Calculated properties

Crystal	Symmetry	Case	Theory	Remark	Result	expt.
amorphous Al46La24B16Si14 oxide	-	-	r2SCAN+rVV10	a learned potential made the glass; this method failed its lab check; its conductivities tend to be low	Allen–Feldman thermal conductivity κAF at T = 600 K 0.950 W/(m K)	-
orthorhombic Cl2 Si1	Pnma, no. 62	-	r2SCAN+rVV10	-	Bader volume averaged over Si sites 12.4 Å3; Bader volume averaged over Cl sites 34.0 Å3	-
Y3Rh9Sn3Si2	P-62m	electrons	HSE06 + spin-orbit coupling	-	max. power factor/τ (T = 300 K) 1.5 ×10¹⁰ W/(m K² s); max. power factor/τ (T = 600 K) 5.1 ×10¹⁰ W/(m K² s); max. power factor/τ (T = 900 K) 8.5 ×10¹⁰ W/(m K² s)	-
orthorhombic Bi2 Mg2 Pd1	Ibam, no. 72	-	r2SCAN	-	reflectance dip wavelength 570 nm; dip reflectance 29 %	-
Au (100) (Fm3̄m) deposited on Ag₂SiS₃ (001) (P2₁/c)	-	-	r2SCAN+rVV10	-	minimum atom–atom distance between film and substrate 2.67 Å; interface dipole 0.373 eV	-
tetragonal Ba2 Br1 In1 O3	P4/nmm, no. 129	-	r2SCAN	-	static εr 19.7	-
cubic Y2O3	Ia-3	Cd on Y's site, site 8a at 0 0 0, in the growth that favours it most	r2SCAN with HSE06 band edges	-	ΔHf (EF = E_VBM + Eg/2) 0.29 eV	-
MgZr2SnO6	P21/m	-	r2SCAN+rVV10	-	total magnetic moment per atom 0.00 μ_B/atom	-
orthorhombic Au4 Ga2 Sn1	Cmmm, no. 65	-	r2SCAN	-	electron occupation of the 5d subshell per gold atom 9.6; gold 5d band centre (filled states only, Fermi level at zero) -4.83 eV; electron occupation of the 4s subshell per gallium atom 1.4; gallium 4s band centre (filled states only, Fermi level at zero) -6.49 eV; electron occupation of the 4p subshell per gallium atom 2.1; gallium 4p band centre (filled states only, Fermi level at zero) -4.22 eV	-
tetragonal Ag1 Sc1 Te2	P4̄2₁m, no. 113	-	evGW@r2SCAN	-	calculated minimum direct band gap 1.644 eV	-
ScIr₂/3C-SiC (001) metal-semiconductor junction	-	-	r2SCAN	-	areal energy density of the interface 1.13 J m-2	-
Ti2Mn3Au	P63/mmc	-	r2SCAN	-	c33 283.1 GPa; c44 63.68 GPa; polycrystalline Poisson's ratio ν (Hill average) 0.349; polycrystalline longitudinal sound velocity 5.705 km s⁻¹; shear sound speed (polycrystalline) 2.748 km s⁻¹; Debye temperature (elastic) 385.3 K	-
WMoTeS3	P3m1	-	r2SCAN+rVV10	-	ωp 0.55 eV; Fermi velocity vF (rms) 1.96 ×10⁵ m/s; resistivity–mean free path product (ρλ) 346 ×10⁻¹⁶ Ω m²; smallest principal plasma frequency 0.00 eV; largest principal value of ωp 0.68 eV; ρ × λ (best axis) 230 ×10⁻¹⁶ Ω m²	-
orthorhombic Bi2 Cs1 F7	Cmmm, no. 65	+0.75% [001] uniaxial strain	DD-RSH-CAM	-	calculated bandgap energy 7.15 eV	-
monoclinic As1 In3 P2	Cc, no. 9	-	r2SCAN+rVV10	-	shear modulus 32.0 GPa; E 82.9 GPa; Poisson's ratio (μ) 0.29; volumetric mass density 5.06 g/cm^3; B 67.0 GPa; AU 0.69	-
B19 TiPd	Pmma	Co substituting for Pd, 25% Co	LDA	-	DOS near EF (about ±0.4 eV) 1.172 states/eV per atom	-
Ta₀.₆₇Hf₀.₂₃Nb₀.₁O₂.₃₈₅ glass	-	-	r2SCAN with HSE06's shift	a learned potential made the glass	calculated Tauc optical gap 4.516 eV; index of refraction at 633 nm 2.087	-
tetragonal Al2 B1 La1 Ru2	P4/mmm, no. 123	-	r2SCAN	-	electronic DOS at the Fermi energy 0.32 per eV per atom	-
monoclinic Ge1 O6 Si2	C2/c, no. 15	-	r2SCAN	-	VB1–VB2 splitting 0.18 eV	-
monoclinic Au1 Li4 Na1 O4	C2/m, no. 12	-	r2SCAN	-	EFG Vzz (Na) 4.15 ×10²¹ V/m²; quadrupole asymmetry parameter for sodium 0.31; magnitude of the Na quadrupole coupling constant 10.4 MHz; highest Na NQR frequency 5.31 MHz; EFG Vzz (O) 14.4 ×10²¹ V/m²; quadrupole asymmetry parameter for oxygen 0.18	-
Ni3Si	Pm-3m	+2% uniaxial strain along [110]	HSE03	-	calculated bandgap energy 0.00 eV	unstrained Ni3Si (Pm-3m): band gap 0 eV (metallic, no gap)
monoclinic Cu1 O8 Sc1 W2	C2/c, no. 15	-	r2SCAN	-	binding energy per atom relative to free atoms (SOC included) 6.24 eV per atom	-
cubic SnP₂O₇	Pa3̄, no. 205	-	r2SCAN	-	calculated direct gap Eg,dir with spin-orbit coupling included 4.54 eV	-
KSrMg2Sn2	P4/nmm	-	r2SCAN+rVV10	-	weighted surface energy γ̄ (Wulff shape) 0.40 J m-2; fraction of the Wulff shape covered by the predominant {hkl} family 62 %; flatness of the equilibrium crystal habit 3.17; elongation ratio of the Wulff shape 1; equilibrium crystal shape (ECS) sphericity Ψ 0.73; formation energy at a particle size of 5 nm -0.362 eV per atom	-
orthorhombic Ce1 Si1 Tc1	Pnma, no. 62	-	r2SCAN	-	maximum ρλ over the transport axes 32.7 ×10⁻¹⁶ Ω m²	-
cubic N4 Nb3 Ti1	Pm3̄m, no. 221	Nb 3d photoelectron line, reference: niobium, in space group 229	r2SCAN	-	XPS binding energy referenced to EF 204.27 eV; ΔBE 1.97 eV; initial-state contribution to the binding energy shift 2.22 eV; BE shift due to core-hole screening -0.25 eV	-
cubic Bi1 In1 Ti6	Pm3̄, no. 200	-	r2SCAN	-	shear modulus 61.0 GPa; E 154 GPa; Poisson's ratio (μ) 0.26; volumetric mass density 6.78 g/cm^3; B 108 GPa; AU 0.38	-
tetragonal U₃Si	-	(101) slab, 7.3 Å thick	r2SCAN	-	WF 3.35 eV	-
rhombohedral ordered ZnSe₀.₅S₀.₅	R3m, no. 160	manganese substituting for zinc, position 3a, x/a = 0, y/b = 0, z/c = 0	r2SCAN with HSE06 band edges	-	unpaired-electron count n_unp at a net charge of 0 5	-
rhombohedral Ag1 O3 Ta1	R3c, no. 161	-	r2SCAN0	-	lattice constant a 5.506 Å; unit-cell edge length c 13.679 Å	a = 5.528, c = 13.716 Å (diffraction)
cubic Ga1 Ni1 Sc2	Fm3̄m, no. 225	-	r2SCAN	-	real part ε1 of the complex permittivity for 633 nm light 6.7; ε2 at 633 nm 11	-
hexagonal Ca2 Ge3 Pd1	P6/mmm, no. 191	-	r2SCAN	-	real part ε1 of the complex permittivity for 633 nm light 10; ε2 at 633 nm 12	-